Computed values

Calculations on InY2P (space group R-3m, #166) with r²SCAN+rVV10 yield an imaginary part of the interband dielectric function at 0.5 eV of 10, an imaginary part of the interband dielectric function at 0.75 eV of 11, an imaginary part of the interband dielectric function at 1 eV of 14, an imaginary part of the interband dielectric function at 1.25 eV of 15, an imaginary part of the interband dielectric function at 1.5 eV of 12 and an imaginary part of the interband dielectric function at 2 eV of 13.
Calculations on Re3Si4 (space group I4/mmm, #139) (at 16 GPa) with DFT-PBEsol yield a lowest zone-centre optic mode frequency (negative when imaginary) of 84.68 1/cm.
With DFT-r2SCAN, we obtain for crystalline IrTa on amorphous Al2O3 with 2 O/nm² between them (remark: a learned potential made the glass) a work function of the metal surface exposed by separating the interface of 4.834 eV and an unrelaxed W_sep of 3.016 J/m².
With r²SCAN+rVV10, we obtain for BaHI (barium hydride iodide) (space group P4/nmm, #129) a highest phonon frequency ω_max of 914 1/cm, a maximum longitudinal phonon frequency at the Gamma point of 914 1/cm, an average phonon frequency of 302 1/cm, a θ_D (from mean phonon frequency) of 579 K, a width of the largest phonon bandgap of 567 1/cm and a zero-point energy correction of 56.1 meV per atom.
Calculations on NiAuSn4 (space group P21/c) with DFT-r2SCAN yield an imaginary part of the interband dielectric function at 3 eV of 14 and an imaginary part of the interband dielectric function at 5 eV of 4.9.
With DFT-r2SCAN, we obtain for AgFeCa2N (space group P4/mmm, #123) a bulk resistivity times mean free path along the axis where the product is largest of 20.1 ×10⁻¹⁶ Ω m².
Calculations on C on a lattice site (C_Ge) in hexagonal-diamond germanium (in the growth that favours it most) with r²SCAN with HSE06 band edges yield a formation energy E_f of the defect with charge 0 for a Fermi level at the top of the valence band of 2.46 eV.
Calculations on In3RbS5 (space group P2/m, #10) with r²SCAN+rVV10 yield a bulk-to-shear modulus ratio of 2.18, a longitudinal sound velocity v_L of 3.97 km/s, a transverse speed of sound of 2.12 km/s, an average sound speed v_avg of 2.37 km/s, a T_Debye of 243 K and a minimum lattice thermal conductivity of 0.54 W/m·K.
With r²SCAN+rVV10, we obtain for C4H22Cl3NdO10 (space group P-1, #2) a compression modulus of 28 GPa.
Calculations on GeV3O9 (space group P-1, #2) with r²SCAN+U (remark: the magnetic order is undecided) yield a maximum magnetic moment on an individual atom of 0.67 Bohr magnetons, a magnetization of 0.07 T and an energy change from FM to the most stable non-FM ordering of 0.0 meV per magnetic atom.
Calculations on PtZr2Ge2 (space group P4/mbm, #127) with DFT-r2SCAN yield an unscreened free-carrier plasma energy ħω_p of 2.42 eV, a minimum unscreened plasma energy over polarizations of 2.33 eV, a ħω of the lowest plasmon of 17.13 eV, a solar absorptance of an opaque sample of 48 %, a visible transmittance T_vis at a film thickness of 10 nm of 25 % and a spectral width of the indefinite-permittivity range of 0.00 eV.
With r²SCAN + SOC, we obtain for hole carriers in HfZnSr2S5 (space group Cmc21, #36) a thermoelectric power (TEP) at 300 K with doping of 1e+18 per cubic centimetre of 525 μV/K, a thermoelectric power (TEP) at 300 K with doping of 1e+19 per cubic centimetre of 332 μV/K and a thermoelectric power (TEP) at 300 K with doping of 1e+20 per cubic centimetre of 167 μV/K.
Calculations on 2H-molybdenum(IV) selenide with DFT-PBEsol yield a C33 of 28.4 GPa, a C44 of 13.3 GPa and a C66 of 70.9 GPa. Experiment gives MoSe2 (P63/mmc) a C33 of 54.9 GPa (femtosecond pump-probe), a C44 of 17.75 GPa (Raman spectroscopy) and a C66 of 71 GPa (single crystal, micro-Brillouin light scattering).
With r²SCAN shifted to the HSE06 gap, we obtain for CaSrCl2F2 (space group P4/nmm, #129) a refractive index at 589 nm (E ⊥ c) of 1.71 and an index of refraction for c-polarized light (589 nm) of 1.69.
Calculations on Cu3ScLa2Ge4 (space group P-4m2, #115) with DFT-r2SCAN yield a bulk resistivity times mean free path along the axis where the product is largest of 167 ×10⁻¹⁶ Ω m².
Calculations on Ba2CoTaO6 (space group Immm) with r²SCAN+U shifted to the HSE06 gap yield a calculated onset energy in excess of the band gap E_g of 0.05 eV, a photon energy at which the direct absorption coefficient reaches 10 μm⁻¹ of 2.76 eV, an α at 589 nm (direct transitions only) of 0.00 per μm and a η_max of an ideal 0.5 μm thick solar cell (direct transitions only) of 12.6 %.
With DFT-r2SCAN, we obtain for IrCaAs (space group I41md, #109) a D(E_F) of 0.44 per eV per atom.
Calculations on SnIrU (space group P-62m, #189) with DFT-r2SCAN yield a n(U 6d) per atom summed over filled states of 2.7, an occupied U 6d band center relative to the Fermi level of -3.13 eV, a n(U 5f) per atom summed over filled states of 2.9, an occupied U 5f band center relative to the Fermi level of -0.78 eV, a n(Ir 5d) per atom summed over filled states of 7.9 and an occupied Ir 5d band center relative to the Fermi level of -3.09 eV.
Calculations on RuV12Ge3 (space group Pmmm, #47) with DFT-r2SCAN yield a ΔE_f of -0.36 eV atom⁻¹.
Calculations on B3 beryllium telluride with DFT-r2SCAN yield a refractive index of 2.623. Experimentally, it has a refractive index of 2.65 (at 589 nm).
Calculations on the (110) surface of Pt8Ir (space group I4/mmm, #139) (5.9 Å film) with DFT-HSE06 (remark: doubtful: it includes the strain energy of another functional's geometry) yield a surface energy σ of 1.90 J/m².
With r²SCAN+rVV10 with HSE06 band edges, we obtain for trigonal Te(10-10) with a monoclinic ZnWO4(110) overlayer a valence band step from Te to ZnWO4 of -3.17 eV and a conduction band step from Te to ZnWO4 of 0.767 eV.
With r²SCAN with HSE06 band edges, we obtain for interstitial O (O_i) in brannerite-type zinc metavanadate (remark: further charges may be stable) an unpaired electron number in the q = +2 state of 2, an unpaired electron number in the q = 0 state of 0.00 and an unpaired electron number in the q = -2 state of 0.00.
Calculations on Fe3Na2O6 (space group P-1, #2) with r²SCAN+U+rVV10 yield an atomic volume of 11.4 A^3/atom.